r2SCAN run on AlB2N2P [P3m1], -2% biaxial strain in the (0001) plane finished: cell parameter a = 2.928 angstrom, unit cell dimension c = 7.468 angstrom, density = 3.223 g/cm3, mean nearest-neighbour (NN) spacing = 1.647 angstrom, shortest center-to-vertex distance in the Al coordination polyhedron = 1.828 angstrom, maximum first-shell Al–neighbour separation r_max = 1.828 angstrom
PBE+U run on K2NaMnF6 [I4/mmm] finished: cell parameter a = 5.895 angstrom, unit cell dimension c = 8.746 angstrom [experimental value: a = 5.778, c = 8.577 Å (tetragonal distorted elpasolite)]
PBEsol run on γ-CuI [F-43m] finished: cell parameter a = 5.943 angstrom, density = 6.028 g/cm3, mean nearest-neighbour (NN) spacing = 2.573 angstrom, mean nearest-neighbour (NN) distance of iodine for a coordination number of 4 = 2.573 angstrom [experimental value: a = 6.054 Å (zincblende), density 5.63 g/cm³ (marshite)]
PBEsol run on ordered LiCd0.5Zn0.5P [R3m, rhombohedral], under +2% of biaxial strain in the (0001) plane ({111} on the underlying cubic axes) finished: cell parameter a = 4.227 angstrom, unit cell dimension c = 20.17 angstrom
r2SCAN+D3(BJ) run on ordered SnPtS3.5Se0.5 [Cm, monoclinic] finished: cell parameter a = 13.17 angstrom, length of lattice vector b = 3.617 angstrom, unit cell dimension c = 12.47 angstrom, density = 5.938 g/cm3, mean nearest-neighbour (NN) spacing = 2.453 angstrom, conventional-cell β = 118.8 degrees
PBEsol run on beta-molybdenum diboride [R-3m, rhombohedral], +0.5% biaxial strain in the (0001) plane finished: cell parameter a = 3.015 angstrom, unit cell dimension c = 20.75 angstrom, density = 7.172 g/cm3, mean nearest-neighbour (NN) spacing = 1.934 angstrom, shortest center-to-vertex distance in the Mo coordination polyhedron = 2.209 angstrom, maximum first-shell Mo–neighbour separation r_max = 2.357 angstrom [experimental value: unstrained MoB2 (R-3m): a = 3.012, c = 20.94 Å (powder XRD); unstrained MoB2 (rhomb, R-3m): density 7.12 g/cm³]
PBEsol run on ordered Ga0.5Al0.5N [R3m, rhombohedral] finished: cell parameter a = 3.138 angstrom, unit cell dimension c = 30.74 angstrom, density = 4.740 g/cm3, mean nearest-neighbour (NN) spacing = 1.910 angstrom
PBE run on AlNiZr [P-62m, hexagonal] finished: cell parameter a = 6.876 angstrom, unit cell dimension c = 3.535 angstrom [experimental value: a = 6.915 Å (X-ray diffraction)]
PBE run on Ho2Pr2Ni13B4 [Cmmm] finished: cell parameter a = 12.00 angstrom, length of lattice vector b = 12.30 angstrom, unit cell dimension c = 3.901 angstrom
PBEsol run on zinc-blende aluminum phosphide finished: cell parameter a = 5.476 angstrom, density = 2.344 g/cm3, mean nearest-neighbour (NN) spacing = 2.371 angstrom, shortest center-to-vertex distance in the P coordination polyhedron = 2.371 angstrom, maximum first-shell P–neighbour separation r_max = 2.371 angstrom [experimental value: a = 5.451 Å (sphalerite, 298 K), density 2.42 g/cm³ (zincblende, 298 K)]
r2SCAN+D3(BJ) run on TiMoS4 [P-6m2], P substituting for S (next to 3 Ti), 1 in 16 finished: cell parameter a = 3.258 angstrom, unit cell dimension c = 11.96 angstrom, mean dopant-site bond length (CN = 3) = 2.405 angstrom, relative change in volume per atom = -0.816 %
PBEsol run on antifluorite Rb2S [Fm-3m], at 6 GPa finished: cell parameter a = 7.150 angstrom, density = 3.689 g/cm3, mean nearest-neighbour (NN) spacing = 3.096 angstrom, shortest center-to-vertex distance in the Rb coordination polyhedron = 3.096 angstrom, maximum first-shell Rb–neighbour separation r_max = 3.096 angstrom, volume change = -18.86 % [experimental value: Rb2S (CaF2 type (C1), Fm-3m) at ambient pressure: a = 7.64 Å; Rb2S (cubic, Fm-3m) at ambient pressure: density 2.91 g/cm³ (298 K)]
PBE+D3(BJ) run on ordered InTe0.25Se0.5S0.25 [R3m, rhombohedral], -0.75% biaxial strain in the (0001) plane finished: cell parameter a = 4.043 angstrom, unit cell dimension c = 50.11 angstrom, density = 5.455 g/cm3, mean nearest-neighbour (NN) spacing = 2.675 angstrom, shortest center-to-vertex distance in the Se coordination polyhedron = 2.660 angstrom, maximum first-shell Se–neighbour separation r_max = 2.667 angstrom
PBEsol run on Ti2Cd [I4/mmm], +1.6% biaxial strain in the (001) plane finished: cell parameter a = 2.862 angstrom, unit cell dimension c = 13.08 angstrom, density = 6.453 g/cm3, mean nearest-neighbour (NN) spacing = 2.817 angstrom, shortest center-to-vertex distance in the Ti coordination polyhedron = 2.794 angstrom, maximum first-shell Ti–neighbour separation r_max = 3.068 angstrom [experimental value: unstrained Ti2Cd (MoSi2 type, I4/mmm): a = 2.865, c = 13.42 Å]
PBEsol run on hcp rhenium [P63/mmc, hexagonal] finished: cell parameter a = 2.751 angstrom, unit cell dimension c = 4.443 angstrom, density = 21.24 g/cm3, mean nearest-neighbour (NN) spacing = 2.731 angstrom, shortest center-to-vertex distance in the Re coordination polyhedron = 2.731 angstrom, maximum first-shell Re–neighbour separation r_max = 2.751 angstrom [experimental value: a = 2.761, c = 4.458 Å (hcp, 293 K), density 21 g/cm³ (hexagonal, 293.15 K)]
PBEsol run on fluorite-type PtGa2 [Fm-3m] finished: cell parameter a = 5.922 angstrom, density = 10.70 g/cm3, mean nearest-neighbour (NN) spacing = 2.564 angstrom [experimental value: a = 5.91 Å (C1 (fluorite or antifluorite type))]
PBEsol run on ordered AlAs0.5Sb0.5 [P-4m2, tetragonal], +1% biaxial strain in the (001) plane finished: cell parameter a = 4.225 angstrom, unit cell dimension c = 5.861 angstrom, density = 3.979 g/cm3, mean nearest-neighbour (NN) spacing = 2.541 angstrom, shortest center-to-vertex distance in the Al coordination polyhedron = 2.510 angstrom, maximum first-shell Al–neighbour separation r_max = 2.635 angstrom
PBE run on BiSbSe3 [Cc, monoclinic], -2% biaxial strain in the (100) plane finished: cell parameter a = 11.08 angstrom, length of lattice vector b = 7.804 angstrom, unit cell dimension c = 7.167 angstrom, density = 6.299 g/cm3, mean nearest-neighbour (NN) spacing = 2.725 angstrom, shortest center-to-vertex distance in the Sb coordination polyhedron = 2.683 angstrom
PBEsol run on BaCdSb2 [I4/mmm, tetragonal], -4.5% biaxial strain in the (001) plane finished: cell parameter a = 4.322 angstrom, unit cell dimension c = 25.02 angstrom, density = 7.010 g/cm3, mean nearest-neighbour (NN) spacing = 3.068 angstrom, shortest center-to-vertex distance in the Ba coordination polyhedron = 3.443 angstrom, maximum first-shell Ba–neighbour separation r_max = 4.113 angstrom [experimental value: unstrained BaCdSb2 (SrZnBi2 type, I4/mmm): a = 4.558, c = 24.16 Å (single crystal, X-ray diffraction), density 6.56 g/cm³ (single crystal, X-ray density, X-ray diffraction)]
PBEsol run on In [I4/mmm] (remark: doubtful: the cell's symmetry or starting geometry may have kept it from a lower structure) finished: cell parameter a = 3.376 angstrom, unit cell dimension c = 4.491 angstrom [experimental value: a = 4.598 Å (tetragonal, 298 K, face-centred cell)]
PBEsol run on beta-tin, +1% biaxial strain in the (001) plane finished: cell parameter a = 5.887 angstrom, unit cell dimension c = 3.142 angstrom, density = 7.243 g/cm3, mean nearest-neighbour (NN) spacing = 3.046 angstrom, shortest center-to-vertex distance in the Sn coordination polyhedron = 3.046 angstrom, maximum first-shell Sn–neighbour separation r_max = 3.142 angstrom [experimental value: unstrained Sn (β (white tin), body-centred tetragonal, I41/amd): a = 5.831, c = 3.181 Å; unstrained Sn (β (white), I41/amd): density 7.31 g/cm³ (293 K)]
PBEsol run on Si2N2O [Cmc21] finished: cell parameter a = 8.931 angstrom, length of lattice vector b = 5.521 angstrom, unit cell dimension c = 4.868 angstrom, density = 2.773 g/cm3, mean nearest-neighbour (NN) spacing = 1.671 angstrom [experimental value: a = 8.891, b = 5.478, c = 4.83 Å (diffraction, on the paper's own axes), density 2.8 g/cm³ (theoretical (fully dense) density)]
PBEsol run on MgS3Zn2 [I-4m2, tetragonal] finished: cell parameter a = 3.848 angstrom, unit cell dimension c = 16.44 angstrom, density = 3.428 g/cm3, mean nearest-neighbour (NN) spacing = 2.347 angstrom
PBE+D3(BJ) run on Sb2Se2Te [R3m] finished: cell parameter a = 4.101 angstrom, unit cell dimension c = 28.55 angstrom, density = 6.338 g/cm3, mean nearest-neighbour (NN) spacing = 2.904 angstrom, average interlayer distance d = 9.516 angstrom [experimental value: a = 4.112, c = 29.495 Å (diffraction)]
PBEsol run on AsNbSi [P4/nmm, tetragonal], +1% biaxial strain in the (001) plane finished: cell parameter a = 3.509 angstrom, unit cell dimension c = 7.837 angstrom, density = 6.742 g/cm3, mean nearest-neighbour (NN) spacing = 2.610 angstrom, shortest center-to-vertex distance in the As coordination polyhedron = 2.689 angstrom, maximum first-shell As–neighbour separation r_max = 3.049 angstrom [experimental value: unstrained AsNbSi (P4/nmm): a = 3.491, c = 7.899 Å (diffraction)]
PBEsol run on LiPt [P-6m2] finished: cell parameter a = 2.718 angstrom, unit cell dimension c = 4.216 angstrom, density = 12.44 g/cm3, mean nearest-neighbour (NN) spacing = 2.628 angstrom [experimental value: a = 2.728, c = 4.226 Å (diffraction)]
PBEsol run on CoGe2Ni3Si2 [Pm, monoclinic] finished: cell parameter a = 5.292 angstrom, length of lattice vector b = 3.271 angstrom, unit cell dimension c = 5.727 angstrom, density = 7.310 g/cm3, mean nearest-neighbour (NN) spacing = 2.292 angstrom, conventional-cell β = 90.04 degrees
PBEsol run on hexagonal lithium peroxide, +1.5% biaxial strain in the (11-20) plane finished: cell parameter a = 3.156 angstrom, unit cell dimension c = 7.672 angstrom, density = 2.328 g/cm3, mean nearest-neighbour (NN) spacing = 1.791 angstrom, shortest center-to-vertex distance in the Li coordination polyhedron = 1.964 angstrom, maximum first-shell Li–neighbour separation r_max = 2.177 angstrom [experimental value: unstrained LiO (P63/mmc): density 2.31 g/cm³; unstrained LiO (P63/mmc): a = 3.164, c = 7.724 Å (diffraction)]
PBE+D3(BJ) run on BiTeCl [P63mc] finished: cell parameter a = 4.244 angstrom, unit cell dimension c = 12.46 angstrom, density = 6.357 g/cm3, mean nearest-neighbour (NN) spacing = 2.990 angstrom, shortest center-to-vertex distance in the Bi coordination polyhedron = 2.976 angstrom, maximum first-shell Bi–neighbour separation r_max = 3.019 angstrom [experimental value: a = 4.245, c = 12.399 Å (hexagonal layered low-pressure phase, single crystal, single-crystal XRD)]
PBE run on ordered GaP0.4As0.6 [I-4m2, tetragonal] finished: cell parameter a = 3.995 angstrom, unit cell dimension c = 28.23 angstrom
PBEsol run on rhombohedral perovskite potassium niobate, +1% uniaxial strain along [0001] finished: cell parameter a = 5.645 angstrom, unit cell dimension c = 7.015 angstrom, density = 4.633 g/cm3, mean nearest-neighbour (NN) spacing = 2.072 angstrom, shortest center-to-vertex distance in the Nb coordination polyhedron = 1.899 angstrom, maximum first-shell Nb–neighbour separation r_max = 2.123 angstrom [experimental value: unstrained KNbO3 (orthorhombic, Amm2): density 4.617 g/cm³]
PBE run on γ-silicon nitride, indium replacing silicon (6-fold site), 1 in 12 finished: cell parameter a = 7.933 angstrom, mean dopant-site bond length (CN = 6) = 2.119 angstrom, relative change in volume per atom = 4.796 %